First-principles data

Ti3NbC2N2 (space group Cmmm) by r2SCAN-L => volume 10 Å³ per atom
NaSnN (space group R3m) by r2SCAN+rVV10 => volume 17 Å³ per atom; vs experimental value: NaSnN (P63mc): volume = 17.44 Å³/atom (220 K, diffraction)